First-principles data

r2SCAN0 gives zircon-type HfSiO4 a calculated band-gap energy of 8.48 eV. As measured, HfSiO4 (amorphous) has a band gap of 6.0 eV.
r²SCAN gives SrAl2O(BO3)2 [P6322] a calculated band-gap energy of 5.30 eV.
r²SCAN gives BaBeP2O7 [P-1] a calculated band-gap energy of 6.61 eV.
LAK gives ScGaNb2O8 [P-1] ((2+2) SL) a calculated band-gap energy of 3.97 eV.
LDA gives bcc Mo ([001] axis strained uniaxially by +3%) a calculated band-gap energy of 0.00 eV. In experiments on unstrained Mo (Im-3m), the band gap is 0 eV (a metal, no gap).
HSE06 gives La3CuSiS7 [P63] a calculated band-gap energy of 2.67 eV.
evGW0@r2SCAN gives AlPbO3 [P-31m] a calculated band-gap energy of 1.12 eV.
r²SCAN predicts that La2Rh3GeSi4 [P-4m2] has a calculated band-gap energy of 0.00 eV.
r²SCAN predicts that Cs4NaAu3 [Pmm2] has a calculated band-gap energy of 0.00 eV.
HISS predicts that monoclinic NaSbS2 (r²SCAN-relaxed geometry) has a calculated band-gap energy of 1.79 eV. Experimentally, it has a band gap of 1.73 eV (monoclinic, powder, 300 K, UV-Vis diffuse reflectance).
r2SCAN+rVV10 predicts that C4H7N9 [P21/c] has a calculated band-gap energy of 3.66 eV.
LDA (VWN) gives NiCu4 [I4/mmm] a calculated band-gap energy of 0.00 eV. In the lab, Cu0.8Ni0.2 (alloy) shows a band gap of 0 eV (metallic, no gap).
HSE06 predicts that ScGeNO2 [I212121] (on the lattice of ScHfNO2) has a calculated band-gap energy of 1.44 eV.
GLLB-SC predicts that Rb2Li2CaZnSe4 [C222] (sheared by +2.25% between the [010] and [001] axes) has a calculated band-gap energy of 4.19 eV.
AM05 gives Zn4TaNbN6 [Cm] a calculated band-gap energy of 2.07 eV.
DSH predicts that HgZnSeS [Cc] ([010] axis strained uniaxially by -2.4%) has a calculated band-gap energy of 1.56 eV.